Calculated properties

Calculations on α-aluminium hydride (AlH3) (under an applied pressure of 1.5 GPa) with LDA yield a S at 298.15 K of 30.004 J/(mol K). Experimentally, AlH3 (R-3c) at ambient pressure has a standard entropy of 30 J/(mol K) (298.15 K, evaluated compilation).
Calculations on CrB-type NbB in Cmcm with r²SCAN, harmonic, at constant volume yield a harmonic heat capacity C_V at 298 K (r2SCAN) of 36.4 J/(mol K).
With PET-OMAD-S (machine-learned potential), we obtain for rock-salt CaO in Fm-3m (at 16 GPa) a mean linear expansion coefficient α at room temperature of 7.094 10⁻⁶/K, a Grüneisen parameter at room temperature of 1.355, a C_P(T = 300 K) of 40.38 J/(mol K) and a S at 298.15 K of 34.78 J/(mol K). When CaO (Fm-3m) at ambient pressure is measured, the linear thermal expansion coefficient is 13.12 10⁻⁶/K (298 to 1273 K), the Grüneisen parameter is 1.35 (300 K) and the heat capacity is 42.8 J/(mol K). When CaO (lime, Fm-3m) at ambient pressure is measured, the standard entropy is 38.2 J/(mol K).
Calculations on CaPb₃Se₄ in Pm3̄m, cubic with PET-OMAD-S (machine-learned potential) yield a mean linear expansion coefficient α at room temperature of 18.59 10⁻⁶/K, a Grüneisen parameter at room temperature of 1.833, a C_P(T = 300 K) of 201.76 J/(mol K) and a S at 298.15 K of 384.48 J/(mol K).
With PET-MAD, harmonic (on a structure that the potential relaxed and DFT didn't), we obtain for LiAgAl2S4 in Pc an upper-to-lower edge frequency ratio of the lowest phonon band gap (machine-learning potential, 1 if no gap) of 1.14, a zero-point vibrational energy (ZPVE) from a machine-learning interatomic potential of 47.4 meV/atom, a harmonic lattice entropy at 298 K from ML force field phonons of 216.0 J/(mol K) and a harmonic phonon heat capacity at 298 K calculated with a machine-learned potential of 172.0 J/(mol K).
With PET-OMAD-S (machine-learned potential), we obtain for YGaN₂ in P3m1, trigonal a S at 298.15 K of 86.72 J/(mol K).
With a learned potential, harmonic, on a structure that the potential relaxed and DFT didn't, we obtain for IF7 in Pmn21 an upper-to-lower edge frequency ratio of the lowest phonon band gap (machine-learning potential, 1 if no gap) of 2.63, a zero-point vibrational energy (ZPVE) from a machine-learning interatomic potential of 66.1 meV/atom and a harmonic lattice entropy at 298 K from ML force field phonons of 217.6 J/(mol K).
Calculations on Ac₄Pb₃ in I4̄3d, cubic with PBEsol, quasi-harmonic to first order, at constant pressure, with the electrons' part, if any yield a heat capacity at constant pressure at 300 K by PBEsol of 177.1 J/(mol K).
Calculations on KAsH2 in P21/m (element: K) with PBEsol, harmonic yield a top-to-bottom frequency ratio of the lowest-lying gap in the PBEsol phonon spectrum (1 when there is no gap) of 1.08, a phonon zero-point energy (ZPE) with the PBEsol functional of 98.6 meV/atom, a vibrational entropy at 298 K (PBEsol) of 122.8 J/(mol K), a constant-volume heat capacity at 298 K (PBEsol, harmonic approximation) of 72.0 J/(mol K) and a normalized first moment of the K partial phonon DOS (PBEsol) of 93 cm^-1.
Calculations on Al₂NP in R3̄m, rhombohedral with PET-OMAD-S (machine-learned potential) yield a S at 298.15 K of 77.12 J/(mol K).
Calculations on Pb2SnS2Se in P-3m1 with PET-OMAD-S (machine-learned potential) yield a wavenumber of the lowest-lying optical phonon at the Brillouin zone centre (negative if imaginary) of 40.06 cm^-1, a mean linear expansion coefficient α at room temperature of 25.93 10⁻⁶/K, a basal-plane linear expansion coefficient α_⊥ at room temperature of 17.35 10⁻⁶/K, a linear thermal expansion coefficient parallel to the c axis at room temperature of 43.10 10⁻⁶/K, a Grüneisen parameter at room temperature of 2.657 and a C_P(T = 300 K) of 155.22 J/(mol K).
With PBEsol, harmonic, at constant volume, we obtain for magnesium thioaluminate (MgAl2S4) in Pc, monoclinic a constant-volume heat capacity at 298 K (PBEsol, harmonic approximation) of 148.4 J/(mol K).
With a learned potential, quasi-harmonic to first order, at constant pressure, on a structure that the potential relaxed and DFT didn't, we obtain for Hf₃W₂Ga₃H in P6₃/mcm, hexagonal a C_p at room temperature (MLIP) of 208.8 J/(mol K).
With PET-OMat, harmonic, at constant volume, on a structure that the potential relaxed and DFT didn't, we obtain for CuNiPt₂O₆ in Immm, orthorhombic a harmonic phonon heat capacity at 298 K calculated with a machine-learned potential of 187 J/(mol K).
Calculations on CaGaSnH in P3m1, trigonal with GGA-PBEsol yield a S at 298.15 K of 121.84 J/(mol K).
Calculations on Nb₅GaSb₂ in I4/mcm, tetragonal with a learned potential, quasi-harmonic to first order, at constant pressure, on a structure that the potential relaxed and DFT didn't yield a C_p at room temperature (MLIP) of 190.4 J/(mol K).